DFT results

| crystal | symmetry | case | theory | computed bandgap [eV] | experimental value |
|---|---|---|---|---|---|
| Y2IrZn16 | R3m, no. 160 | - | r²SCAN | 0.00 | - |
| TlLaTe2 | R-3m | - | HSE06 | 1.35 | - |
| RbRu(SO4)2 | C2/m | - | r²SCAN | 0.77 | - |
| Y2In2S | R-3m, no. 166 | - | vdW-DF2 | 0.00 | - |
| CsBaAsS4 | Pnma, no. 62 | - | r²SCAN+rVV10 | 1.98 | band gap = 2.91 eV (orthorhombic, TlEuPS4 type, powder, 300 K, UV-vis diffuse reflectance) |
| CsBe2UF8 | R32 | - | HSE06 | 3.28 | - |
| K8Bi3Ta5O24 | C2/m, no. 12 | - | HSE06 | 3.10 | - |
| Ba3SrMg4 | P4/mmm, no. 123 | +3% strain applied along the [001] axis | HSE06 | 0.00 | - |